First-principles data

formula & space group & functional & remark & result & lab value \\
\hline
FeSi-type PdGa & - & r²SCAN, harmonic & - & band-edge frequency ratio f_upper/f_lower of the first phononic bandgap calculated with r2SCAN (1 if no gap exists) 1; zero-point energy E_ZP from r2SCAN phonons 26.5 meV/atom; lattice vibrational entropy (r2SCAN, T = 298 K) 73.2 J/(mol K) & - \\
tetragonal HfPt₂Cu & I4/mmm & r2SCAN & - & E_above_hull 0.0 meV/atom; cohesive energy per atom 6.33 eV/atom; DOS at the Fermi level 0.35 per eV per atom; Sommerfeld constant without mass enhancement 3.24 mJ/(mol K²); mass density 16.99 g/cm^3; formation energy with SOC -0.908 eV/atom & - \\
orthorhombic HfZrIn₂ & Cmmm & r2SCAN & - & E_above_hull 3 meV/atom; cohesive energy per atom 4.56 eV/atom; DOS at the Fermi level 0.55 per eV per atom; Sommerfeld constant without mass enhancement 5.24 mJ/(mol K²); mass density 9.58 g/cm^3; formation energy with SOC -0.349 eV/atom & - \\
tetragonal MgTi₂MnIr₂Ga₂ & P4̄m2 & r2SCAN & - & E_above_hull 35 meV/atom; cohesive energy per atom 4.90 eV/atom; DOS at the Fermi level 0.10 per eV per atom; Sommerfeld constant without mass enhancement 1.84 mJ/(mol K²); mass density 9.86 g/cm^3; formation energy with SOC -0.619 eV/atom & - \\
Nb4VCN4 & P-6m2 & PBEsol+DMFT & - & Sommerfeld parameter γ 7.44 mJ/(mol K²) & - \\
orthorhombic Y₂Cu₂O₅ & Pnma & r2SCAN & - & vibrational entropy at 50 K 12.6 J/(mol K); vibrational entropy at 100 K 48.6 J/(mol K); vibrational entropy at 200 K 126.9 J/(mol K); vibrational entropy at 298 K 192.6 J/(mol K); vibrational entropy at 600 K 332.1 J/(mol K); vibrational entropy at 1000 K 442.8 J/(mol K) & Y2Cu2O5 (Pna21): standard entropy = 196.5 J/(mol K) (powder, 298.15 K, adiabatic calorimetry) \\
YAg3Al2 & Cmmm & r2SCAN & - & E_above_hull 16 meV/atom; cohesive energy per atom 3.64 eV/atom; DOS at the Fermi level 0.37 per eV per atom; Sommerfeld constant without mass enhancement 5.22 mJ/(mol K²); mass density 6.81 g/cm^3 & - \\
amorphous Ta₂O₅/Nb₂O₅-doped ZrO₂ (20.5 mol% Ta₂O₅ and 3.7 mol% Nb₂O₅) & - & r²SCAN+rVV10 & a learned potential made the glass & vibrational entropy at 300 K 2.32 k_B per atom; zero-point energy 69.9 meV/atom & - \\
tetragonal BaAu₂SnSb & I4̄m2 & r²SCAN+rVV10 & - & E_above_hull 94 meV/atom; cohesive energy per atom 3.82 eV/atom; DOS at the Fermi level 0.34 per eV per atom; Sommerfeld constant without mass enhancement 4.05 mJ/(mol K²); mass density 9.73 g/cm^3; formation energy with SOC -0.603 eV/atom & - \\
tetragonal Sc₃HfNi₄ & I4/mmm & r2SCAN & - & E_above_hull 19 meV/atom; cohesive energy per atom 5.09 eV/atom; DOS at the Fermi level 0.70 per eV per atom; Sommerfeld constant without mass enhancement 13.12 mJ/(mol K²); mass density 7.26 g/cm^3; formation energy with SOC -0.458 eV/atom & - \\
AgS2O6F2 & P21/c & r2SCAN & - & vibrational entropy at 50 K 43 J/(mol K); vibrational entropy at 100 K 100 J/(mol K); vibrational entropy at 200 K 186 J/(mol K); vibrational entropy at 298 K 252 J/(mol K); vibrational entropy at 600 K 400 J/(mol K); vibrational entropy at 1000 K 527 J/(mol K) & - \\
rhombohedral Zr₃NbFe₈ & R3m & r2SCAN & - & E_above_hull 15 meV/atom; cohesive energy per atom 5.21 eV/atom; DOS at the Fermi level 0.68 per eV per atom; Sommerfeld constant without mass enhancement 19.1 mJ/(mol K²); mass density 7.71 g/cm^3 & - \\
Cr3Ge & P63/mmc & PBEsol+DMFT & - & Sommerfeld parameter γ 12.048 mJ/(mol K²) & - \\
andalusite (Al₂SiO₅) & - & r2SCAN & - & isochoric heat capacity C_V at T = 50 K 6.4 J/(mol K); isochoric heat capacity C_V at T = 100 K 30.4 J/(mol K); isochoric heat capacity C_V at T = 200 K 84.0 J/(mol K); isochoric heat capacity C_V at T = 298 K 121.6 J/(mol K); isochoric heat capacity C_V at T = 600 K 172.0 J/(mol K); isochoric heat capacity C_V at T = 1000 K 188.0 J/(mol K) & heat capacity = 29.363 cal/(mol K) (andalusite, 300 K) \\
trigonal ScNb₃In₂C₂ & P3m1 & r2SCAN & - & E_above_hull 10 meV/atom; cohesive energy per atom 6.01 eV/atom; DOS at the Fermi level 0.24 per eV per atom; Sommerfeld constant without mass enhancement 4.48 mJ/(mol K²); mass density 7.36 g/cm^3 & - \\
alpha-niobium oxyphosphate (NbO(PO4)) & - & r²SCAN, harmonic, at constant volume & - & isochoric heat capacity at 298 K from r2SCAN harmonic lattice dynamics 114.1 J/(mol K) & - \\